{"formula": "BaAg6As2 (barium silver arsenide)", "sg": "#123", "xc": "r²SCAN", "phonon-limited resistivity at room temperature along the most conductive direction (r2SCAN) [μΩ cm]": 36.64}
{"formula": "CsKO (cesium potassium oxide)", "sg": "#216", "case": "(111) biaxial strain, ε = +1.6%", "xc": "LDA", "wavenumber of the lowest-lying optical phonon at the Brillouin zone centre (negative if imaginary) [cm^-1]": 130.0, "average high-frequency dielectric constant": 4.064}
{"formula": "InAl2PAs2", "sg": "#119", "xc": "PET-OMAD-S (machine-learned potential)", "remark": "without LO-TO splitting", "ω_max(Γ) [cm^-1]": 396}
{"formula": "Ti-Ga-Al compound TiGaAl2", "sg": "#139", "xc": "GGA-PBEsol", "bulk resistivity at room temperature [μΩ cm]": 10.2}
{"formula": "wurtzite GaSb", "sg": "P63mc", "xc": "r2SCAN+rVV10", "net magnetization [μ_B/atom]": 0.00}
{"formula": "ZrCdIn2", "sg": "I4/mmm", "xc": "r²SCAN", "heat of formation [eV/atom]": -0.29}
{"formula": "K2LiWSb3O12", "sg": "#149", "case": "temperature: 300", "xc": "Boltzmann equation in PET-MAD, on a structure that the potential relaxed and DFT didn't", "orientationally averaged κ_ph at room temperature from the BTE with MLIP force constants [W/m-K]": 3.13, "κ_ph at room temperature along the most thermally conductive direction, from the BTE using a machine learning potential (MLP) [W/m-K]": 4.40, "lowest directional lattice thermal conductivity at room temperature from the Boltzmann transport equation with a machine-learning interatomic potential [W/m-K]": 0.58, "max/min LTC anisotropy at room temperature (MLIP-BTE)": 7.52, "average lattice thermal conductivity without isotope scattering at room temperature from the Boltzmann transport equation with a machine-learned interatomic potential [W/m-K]": 3.15, "average fractional linewidth Γ/ω at room temperature from the phonon BTE with an ML potential [%]": 2.8}
{"formula": "Al-Cu compound AlCu2", "sg": "#139", "xc": "GGA-PBEsol", "wavenumber of the lowest-lying optical phonon at the Brillouin zone centre (negative if imaginary) [cm^-1]": 196.6}
{"formula": "tetragonal TiRh", "xc": "r²SCAN", "ρ [g/cm³]": 8.51, "energy above the convex hull of competing phases [meV per atom]": 25, "cohesive energy per atom [eV/atom]": 5.85, "N(E_F) [per eV per atom]": 1.23, "measured": "TiRh (phase not stated): density = 8.31 g/cm³"}
{"formula": "titanite-type CaSi2O5", "xc": "r²SCAN", "ρ [g/cm³]": 3.64, "energy above the convex hull of competing phases [meV per atom]": 61, "cohesive energy per atom [eV/atom]": 6.32}
{"formula": "Cs2Zr(BO3)2", "sg": "#166", "xc": "r2SCAN+rVV10", "heat of formation [eV/atom]": -2.84}
{"formula": "Mg-Ag compound MgAg", "sg": "#166", "xc": "PBE+D4", "atomic volume [A^3/atom]": 18.2, "measured": "MgAg (Pm-3m): volume = 18.16 Å³/atom (diffraction)"}
{"formula": "Ca2Pt2SnSi (calcium platinum tin silicide)", "sg": "#4", "xc": "r²SCAN", "net magnetization [μ_B/atom]": 0.00}
{"formula": "TiGeSe", "sg": "#129", "xc": "r2SCAN+rVV10", "ρ [g/cm³]": 6.53, "cohesive energy per atom [eV/atom]": 4.79, "N(E_F) [per eV per atom]": 0.235}
{"formula": "UNBr", "sg": "#67", "xc": "r2SCAN+rVV10", "ρ [g/cm³]": 8.81, "energy above the convex hull of competing phases [meV per atom]": -114, "cohesive energy per atom [eV/atom]": 5.93, "N(E_F) [per eV per atom]": 0.58}
{"formula": "hcp Y", "sg": "P63/mmc", "xc": "GGA-PBE", "remark": "doubtful: the k-mesh, or the interpolation on it, may be too coarse", "average DOS within approximately ±0.2 eV of the Fermi level [states/eV per atom]": 1.996}